SrCaRh4As4 (P4/mmm) was studied in DFT (r2SCAN), where its volume equals 19 Å³/atom.
Within DFT (PBEsol), rock-salt NbC (Fm-3m) (at 5 GPa) is found to have a volume of 11 Å³/atom. Experimentally, NbC (Fm-3m) at ambient pressure has a volume of 11.16 Å³/atom (diffraction).
tetragonal SrC2 (I4/mmm, tetragonal) was studied in DFT (r2SCAN), where its volume equals 19 Å³/atom. When it is measured, the volume is 19.09 Å³/atom (diffraction).
Within DFT-LDA, Fe2BiScO6 (R3, rhombohedral) (spin polarization neglected) is found to have a volume of 10 Å³/atom.
B2NAs (P-4m2, tetragonal) was studied in DFT (r2SCAN), where its volume equals 10 Å³/atom.
LiBeAs (P4/nmm) was studied in DFT (PBEsol), where its volume equals 14 Å³/atom. Experimentally, it has a volume of 14.57 Å³/atom (diffraction).
Ir4PtBe7 (P4/mmm) was studied in r2SCAN+rVV10, where its volume equals 10 Å³/atom.
Within DFT (PBE), GaLi2Ge (Fm-3m, cubic) is found to have a volume of 16 Å³/atom.